Simulation summary

Formula	Space group	Case	expt.	Theory	Calculated VBM–CBM gap [eV]
K8Na2S5	I4/m	-	-	HSE06	3.32
K2NbO3(OH)	P1, no. 1	-	-	HSE06	3.35
CsThCl5	Pnma	-	-	r2SCAN+rVV10	4.81
rock-salt TiC	Fm-3m	-	-	vdW-DF-cx	0.00
ordered CdS0.5Se0.5	P-4m2, no. 115	-	-	PBEsol	0.65
CsAg3O2	P-3m1	-	-	HSE06	2.57
yttrium monoaluminate (YAlO3)	R-3c, no. 167	(0001) biaxial strain, ε = +2.25%	-	GW (G₀W₀@PBE)	6.72
cesium gallium hydride (Cs2GaH3)	Cmcm, no. 63	-	-	HSEsol	1.51
cubic aluminium arsenide	-	uniaxial strain ∥ [110]: -1.2%	unstrained AlAs (F-43m): band gap 2.16 eV (298 K)	GW (G₀W₀@PBEsol)	1.88
anatase titanium(IV) oxide	-	external pressure of 2.5 GPa	TiO2 (anatase, I41/amd) at ambient pressure: band gap 3.2 eV (bulk)	LDA	1.98
K2NiF4-type barium orthoplumbate(001) surface	-	thickness t = 20.1 Å	Ba2PbO4 (I4/mmm): optical gap 1.45 eV (from a Tauc plot, at an unstated temperature, by diffuse reflectance, on a powder)	revPBE+D3(BJ)	1.15
Cs2LuAlO4	I-4	-	-	HSE06	5.05
potassium palladium iodide (K2PdI6)	I4/mmm, no. 139	-	-	HSE06	0.60
cubic Laves phase NaPt2	-	-	-	PBEsol	0.00
cadmium dihydroxide (Cd(OH)2)	Cm, no. 8	-	Cd(OH)2 (P-3m1): band gap 4.45 eV (nanostructure, 40 nm, optical absorption)	evGW0	4.12
LaHI2	R3m, no. 160	-	-	HSE06	4.01
hafnium niobium titanium nitride (HfNbTiN3)	I4mm, no. 107	same cell size and shape as HfZrTiN3	-	r2SCAN	0.00
delta-Al3Ni2	P-3m1, no. 164	uniaxial strain ∥ [0001]: +3%	-	PBEsol	0.00
strontium magnesium bismuth hydride (SrMgBiH)	P-3m1, no. 164	-	-	HSE06	1.41
sodium chromium oxide (Na2CrO3)	Fddd, no. 70	-	-	HSE06	2.58
c-boron nitride	-	-	band gap 6.0 eV (cubic, uncertainty 0.5 eV, X-ray emission spectra)	GW (G₀W₀@PBE)	6.13
ZrTiSb2Br2	-	two-dimensional crystal	-	revPBE	0.00
Be2C	Fm-3m	-	-	GW (G₀W₀@PBE)	1.97
Ti-Nb-Ru-Al compound TiNbRu4Al2	P4/mmm, no. 123	(001) biaxial strain, ε = +2%	-	WC	0.00